LiCoF6 (P-1, #2) / HSE06 / sizes of the largest moments within atomic spheres (Co): 1.65 μB
NiSO4 (Cmcm) / HSE06 / sizes of the largest moments within atomic spheres (Ni): 1.74 μB [measured: ordered moment = 2.1 μB (CrVO4 type, for Ni, neutron diffraction)]
LaCuMgFeO6 (Pc, #7) / HSE06 / sizes of the largest moments within atomic spheres (Fe): 3.26 μB
Sr4CoO6 (R-3c, #167) / HSE06 / sizes of the largest moments within atomic spheres (Co): 1.18 μB
InGa2TiBr6 (P-1, #2) / HSE06 / sizes of the largest moments within atomic spheres (Ti): 0.86 μB
Ag3ZnF7 (Cm) / HSE06 / sizes of the largest moments within atomic spheres (Ag): 0.60 μB / sizes of the largest moments within atomic spheres (F): 0.11 μB
Mn2VF8 (I-42m) / HSE06 / sizes of the largest moments within atomic spheres (Mn): 4.19 μB / sizes of the largest moments within atomic spheres (V): 0.98 μB
Cr2SnGeO8 (C2/m, #12) / HSE06 / sizes of the largest moments within atomic spheres (Cr): 1.75 μB
CaMn(BO3)2 (R-3, #148) / HSE06 / sizes of the largest moments within atomic spheres (Mn): 2.67 μB
LaUMoO6 (P-31c, #163) / HSE06 / sizes of the largest moments within atomic spheres (Mo): 1.60 μB
β-Mn2V2O7 (C2/m, #12) / HSE06 / sizes of the largest moments within atomic spheres (Mn): 4.16 μB / sizes of the largest moments within atomic spheres (V): 0.16 μB [measured: Mn2V2O7 (alpha, triclinic, P-1): ordered moment = 5.19 μB (single crystal, for Mn, 4 K, single-crystal neutron diffraction refinement)]
Hf3TeCl7 (Cm) / HSE06 / sizes of the largest moments within atomic spheres (Hf): 0.22 μB